Formula; Space group; Case; Functional; Result; expt.
HfVInC; P6_3mc; -; r2SCAN; "electrons per atom (filled shells, Hf 5d) 3.0; electrons per atom (filled shells, V 3d) 3.8; band centre from the Fermi level (filled shells, V 3d) -2.22 eV; electrons per atom (filled shells, In 5s) 1.1; band centre from the Fermi level (filled shells, In 5s) -5.73 eV; electrons per atom (filled shells, In 5p) 2.3"; -
AgIrCl2F4; C2/m; -; r2SCAN; "rms displacement along one axis at 298 K (Ag) 0.157 Å; rms displacement along one axis at 298 K (Ir) 0.120 Å; rms displacement along one axis at 298 K (Cl) 0.146 Å; rms displacement along one axis at 298 K (F) 0.172 Å"; -
Ta4GaGeC2; P-6m2; -; r2SCAN; "unscreened plasma energy of free electrons 4.58 eV; least unscreened plasma energy over polarisations 2.85 eV; lowest plasmon 21.74 eV; sunlight absorbed by an opaque piece 43 %; daylight through a 10 nm film 27 %; width of hyperbolic range 0.00 eV"; -
TiPd2In; P63/mmc; (10-10) surface, 11.4 Å film; r2SCAN+SOC; calculated band gap 0.00 eV; -
Ba2SrTe2; P4/mbm; -; r2SCAN+rVV10; "states at the Fermi level per eV per atom of its element (Ba 5d) 0.31; states at the Fermi level per eV per atom of its element (Sr 4d) 0.14; states at the Fermi level per eV per atom of its element (Te 5s) 0.003; states at the Fermi level per eV per atom of its element (Te 5p) 0.014"; -
Sc3CuC4; Immm; -; r2SCAN; volume 11.5 Å³ per atom; -
YMg2In3 (110); Pmmm; -; PBEsol; surface energy 0.70 J/m²; -
NpHfS4; C2/m; -; r2SCAN+rVV10; "energy above hull 86 meV/atom; cohesive energy 5.73 eV/atom; density 6.05 g/cm³; formation energy with spin-orbit coupling -1.742 eV/atom"; -
C6H8N6; C2/c; -; HSE06; calculated band gap 4.60 eV; -
Nb2Fe3Ir; P6_3/mmc; -; r2SCAN; "density 10.57 g/cm³; energy above competing phases 54 meV/atom; cohesive energy 5.87 eV/atom; states at Fermi level 0.87 per eV per atom"; -
LaAg6Zn6; Immm; -; r2SCAN; "electrons per atom (filled shells, Zn 3d) 10; band centre from the Fermi level (filled shells, Zn 3d) -7.63 eV"; -
ZrNbGe; P4/nmm; -; r2SCAN; "nearest neighbours (Nb–Nb) 2.72 Å; nearest neighbours (Nb–Ge) 2.77 Å; nearest neighbours (Zr–Ge) 2.83 Å"; -
Sc2AlNbO7; Cm; neutral Va(O) (site 4 of 5), 33-atom cell, from the pure elements; MACE-MPA-0 (machine-learned potential); defect formation energy 6.13 eV; -
Cs2MnVBr6; Fm-3m; -; r2SCAN+U+rVV10; "other spins edge below the valence band top 1.09 eV; other spins edge above the conduction band bottom 0.85 eV"; -
Na2UO4; Pbam; -; r2SCAN; volume 13.8 Å³ per atom; Na2UO4 (Pccn): volume = 14.49 Å³/atom (diffraction)
Ba2MgBi2; Cmc2_1; at 300 K; r2SCAN+rVV10; "frequency below which heat is carried in 100 nm grains (50%) 35 cm-1; frequency below which heat is carried in 100 nm grains (90%) 72 cm-1"; -